chromous orthosilicate (Fddd, #70); RPBE; Cr spin moment 2.77 μ_B
orthorhombic heptachromium tricarbide; rVV10; Cr spin moment 0.00 μ_B
CrGe₂LiO₆ pyroxene; DFT (PBE); Cr spin moment 2.31 μ_B [experiment: ordered moment 2.33 μB (for Cr)]